Simulation summary

With r2SCAN+rVV10, we obtain for C6H6NBr in P21/m a C46 of -0.2 GPa. Calculations on Pd2Ir3La2B4 in Fmmm with r²SCAN yield a mean net atomic charge of La from Bader analysis of 1.55 e, a mean net atomic charge of Ir from Bader analysis of -0.84 e, a mean net atomic charge of Pd from Bader analysis of -0.20 e and a mean net atomic charge of B from Bader analysis of -0.05 e. With r²SCAN, we obtain for a P_i center in GaTi3C in Cmcm a binding energy Eb of one inserted P atom of -1.33 eV, an effective volume of one added phosphorus atom of 18.1 Å^3 and a net spin moment change of the simulation cell after inserting one phosphorus atom of 0.00 μ_B. With r²SCAN, we obtain for a neutral Al_As center (site 2 of 2) in Al2GaN2As in P1 (24-atom cell) an average outward relaxation of the first-neighbor shell around the defect of -0.193 Å and a maximum host-atom displacement of 0.778 Å. With HSE06+D3(BJ), we obtain for MgSc2S4 in R-3m (+5.4% shear strain between [11-20] and [1-100]) a calculated smallest direct gap of 3.111 eV and a hole effective mass mh* harmonically averaged over directions of 1.176 mₑ. As measured, unstrained MgSc2S4 (Fd-3m) has a band gap of 3.0 eV (powder, 300 K, optical). Calculations on a Na_Ca center in Ca2BaO3 in P-3m1 with r2SCAN, against HSE06's band edges yield a distance of the deepest charge transition level from the closer band edge of 0.82 eV and a depth of the impurity acceptor level above the top of the valence band of 0.82 eV. With r²SCAN, we obtain for Y2Pd4InAl in P-3m1 a formation energy per atom of -0.90 eV atom⁻¹. With GW (G0W0 from PBEsol), we obtain for ordered Rb0.5Cs0.5ScSe2 in P-6m2 a calculated band gap of 2.75 eV. With r²SCAN, we obtain for Ni12Y2P7 in P-6 a C11 of 306 GPa, a C12 of 143 GPa, a C13 of 123 GPa, a C33 of 278 GPa and a C44 of 73.9 GPa. Calculations on CuAu-type In0.5Ga0.5P with r²SCAN yield a specific heat (300 K) of 0.362 J/(g K). With r2SCAN+rVV10, we obtain for C5H5ON3 in P-1 a CBM effective mass of 2.60 mₑ. Calculations on a (120)-oriented surface of β-NaFeO2-type cadmium germanium nitride with r2SCAN+rVV10 yield a specific surface energy of 1.86 J/m2. Calculations on ScAs3Se6 in P-6 with r2SCAN+rVV10 yield a cell volume per atom of 29.8 Å3/atom. Calculations on Cd3GeN in Pm-3m with GGA-PBEsol yield a bulk modulus B of 83 GPa. Calculations on SrCa(O2)2 in C2 with r²SCAN yield an rms vibrational amplitude of strontium along a single axis at T = 298 K of 0.080 Å, an rms vibrational amplitude of calcium along a single axis at T = 298 K of 0.083 Å and an rms vibrational amplitude of oxygen along a single axis at T = 298 K of 0.096 Å. With r²SCAN, we obtain for Cu2YKP2 in P-3m1 a hyperbolic window width of 0.33 eV and a ⟨ε2^inter⟩ (800–2500 nm) of 0.38. With r²SCAN, we obtain for PtRh6Cr5 in Immm a magnitude of the spin contribution to the chromium magnetic moment in the presence of SOC of 2.86 μ_B and a magnitude of the spin contribution to the platinum magnetic moment in the presence of SOC of 0.16 μ_B. With r2SCAN+rVV10 shifted to the HSE06 gap, we obtain for AlTaS4 in P2/m a calculated blueshift of the absorption onset from the bandgap of 0.16 eV, a direct optical absorption onset E_onset at 10 μm⁻¹ of 1.07 eV, a direct absorption coefficient at 589 nm of 9.6 per μm and a photovoltaic efficiency limit of a 0.5 μm film from direct optical transitions of 16.8 %. With r²SCAN, we obtain for largely disordered CuTi on amorphous HfO2 with 2 O/nm² between them (remark: a learned potential made the glass) a vacuum work function of the separated metal slab of 3.886 eV and a work of adhesion Wad for rigid separation of 3.712 J/m2. Calculations on CrGeSe3 in P21/m with r²SCAN yield a Néel transition temperature of 376 K, a T_ord (mean field) of 572 K, a Weiss temperature θW of 106 K, a magnon energy bandwidth of 146 meV, a maximum magnon velocity v_max of 45 km s⁻¹ and a minimum spin-wave velocity of 6.4 km s⁻¹. Calculations on ordered FeAsTe0.75Se0.25 in P1 with GGA-PBEsol yield a cell volume per atom of 16.9 Å3/atom. Calculations on a nearest-neighbor C_N–V_B pair in h-boron nitride with HSE (remark: C_N–v_B can rearrange into a lower defect) yield a (-/2-) double acceptor level above the valence band of 3.53 eV and a (-/2-) double acceptor level below the conduction band of 2.02 eV. With HSE, we obtain for GaRhBa in P4/nmm a formation energy per atom of -0.72 eV atom⁻¹. Calculations on HgFrAs in P63/mmc with r2SCAN+rVV10 yield an αs (opaque sample) of 68 %, a VLT (10 nm film) of 47 %, a hyperbolic window width of 0.00 eV and a ⟨ε2^inter⟩ (800–2500 nm) of 7.1. With r²SCAN, we obtain for Cu4Nd3Ge4 in Immm a modulus of elasticity in shear of 60 GPa and a tensile modulus of 149 GPa. Calculations on O vacancy in MgSO4 in Pnma (site 8d at 0.12 0.07 0.34) with r2SCAN with HSE06 band edges (remark: further charges may be stable) yield a free-to-bound emission linewidth at room temperature (electron capture in charge state +2) of 1.23 eV. With HSE, we obtain for MnSrAs in P4/nmm (at 4.5 GPa) (remark: doubtful: it relaxed to a cell whose proportions differ from the given one's by over 8%) a second-order elastic constant C13 of 34.08 GPa, a second-order elastic constant C33 of 86.88 GPa, a second-order elastic constant C44 of 36.10 GPa, a largest single-site spin moment (m_max) of 4.245 μ_B, a ν (Hill average) of 0.227 and a polycrystalline longitudinal sound velocity of 4.637 km s⁻¹. With r2SCAN with HSE06 band edges, we obtain for a Cl_O center in SnTe3O8 in Ia-3 (site 48e at 0.07 0.14 0.6) a FWHM at room temperature of the luminescence from hole capture by a centre of charge -1 of 0.58 eV. With r²SCAN, we obtain for a (110)-oriented surface of CuSi2P3 in Cc (outermost layer P, subsurface Si and P, from the bulk band edges) a surface EA of 4.81 eV. Calculations on the (0001) surface of TaRu3 in P63/mmc (8.7 Å film) with GGA-PBEsol yield a specific surface energy of 2.53 J/m2. With r²SCAN, we obtain for amorphous TiO2-Ta2O5 (molar ratio 89.5:10.5) (remark: a learned potential made the glass) a DC dielectric constant of 30.668. With r2SCAN with spin–orbit coupling, we obtain for Pt3PdMn2 in Pmc21 an orbital magnetic moment of palladium with spins along the a axis of 0.007 μ_B.